Simulation summary

Formula; Space group; Case; experiment; Theory; Remark; Result
La-Zn-Ag compound La₃ZnAg₂; P3̄m1; -; -; PBE; -; density of states N(E) averaged over approximately E_F ± 0.4 eV 1.052 states/eV per atom
rhombohedral NaAsF₆; R3̄; -; -; r2SCAN; without LO-TO splitting; highest optical phonon frequency at Γ 685 cm^-1
Ca₂SiS₄; Pnma; -; -; PBEsol; -; net magnetization 0.00 Bohr magnetons per atom
calcium platinum hydride (CaPtH₆); F4̄3m; -; -; r2SCAN; -; "highest zone-centre vibrational wavenumber excluding the longitudinal-optical (LO) shift 2168 cm^-1; lowest optic-mode frequency ω_opt,min 166 cm^-1; frequency ω for in-phase motion of hydrogen and its periodic copies 1324 cm^-1"
Ba₂AgS₂I₂; I4/mmm; -; -; r2SCAN; -; intrinsic resistivity at 300 K 47.2 μΩ·cm
ThSe2; P21/m; -; -; r2SCAN; without LO-TO splitting; highest optical phonon frequency at Γ 187 cm^-1
Pb4TeSe3; Pm-3m; -; -; LDA; doubtful: the gap is so narrow that the bands may be crossed or inverted; calculated bandgap energy 0.07 eV
Y-Co-Ga compound YCoGa; Pnma; (101) facet; -; RPBE; -; "E_ads(H) from RPBE -0.80 eV; E_ads(N) from RPBE -0.91 eV; RPBE adsorption energy difference E_ads(H) − E_ads(N) 0.11 eV"
fluorite-type ScH₂; -; -; volume 9.12 Å³/atom (diffraction); r2SCAN; -; atomic volume 9.0 Å3/atom
NaTiO(AsO₄); Cc; -; -; PBEsol; -; density ρ 3.88 g/cm³
B₂NP; P4̄m2; -; -; GW (G₀W₀@PBE); -; calculated direct band gap 2.223 eV
InGaP2; P3m1; -; InGaP2 (alloy, F-43m): highest zone-centre phonon 372 cm⁻¹ (infrared transmission); PBEsol; without LO-TO splitting; highest optical phonon frequency at Γ 352 cm^-1
NaCl-type HfC; -; -; -; PBEsol; -; "electron-phonon coupling constant λ 0.176; conduction-electron mean free path at 300 K 24.07 nm"
Pt-Cu-Al compound PtCu₄Al₂; I4/mmm; -; -; r2SCAN; -; net magnetization 0.00 Bohr magnetons per atom
CoFeF6; P21/c; transition: Néel; -; r2SCAN linear response, Monte Carlo; -; Néel temperature from linear-response theory 437 K
manganese platinum oxide (MnPtO₃); Pnma; -; -; r2SCAN+rVV10; -; "max. atomic moment 3.99 μB; spontaneous magnetization 0.00 T; energy of the lowest non-ferromagnetic order relative to the ferromagnetic state -43 meV per magnetic atom"
hafnium ruthenium molybdenum nitride (HfRuMoN₃); I4mm; constrained to the HfTiMoN₃ lattice; -; PBEsol; -; "mean nearest-neighbour (NN) spacing 2.043 Å; mean Ru-site bond distance (CN = 6) 2.192 Å"
YCoBN; P4/nmm; -; -; r2SCAN; -; "density ρ 6.40 g/cm³; signed distance to the hull of all other phases (positive above) -6 meV per atom; energy of cohesion 6.11 eV atom⁻¹; density of states at the Fermi level 0.23 per eV per atom"
FeAs4; C2/c; -; -; LDA+U; -; conduction-band effective mass 0.47 mₑ
thallium copper tin sulfide (Tl₃CuSn₂S₆); P6₃; -; -; r2SCAN; -; E_form -0.46 eV atom⁻¹
He₂CoFeF₆; P2/m; double counting: following, kelvin: 600; -; PBEsol+DMFT at 600 K; -; magnetic-ion share of the DMFT DOS at the gap edge where that share is smaller (0 if gapless or if a wide band sets the gap) 49 %
GdHBr; R3̄m; -; -; r2SCAN+rVV10; -; atomic volume 20.9 Å3/atom
L12 LuPt3; Pm-3m; -; -; optB88-vdW; -; E_form -1.09 eV atom⁻¹
Ca-Pt compound CaPt; P6₃/mmc; -; -; r2SCAN; -; net magnetization 0.00 Bohr magnetons per atom